Calculated properties

Cr2 Cu1 O14 P4 (P21/c) / r2SCAN+U / volume 12.4 Å³/atom
TiMnAs (P-62m), spins up-up-down / AM05 / volume 13.4 Å³/atom
Ag2 O3 (Fdd2) / PBEsol+U+D3 / volume 12.1 Å³/atom [experiment: volume = 12.36 Å³/atom (diffraction)]
MgZn3Ga (P21/m) / r²SCAN / volume 16.8 Å³/atom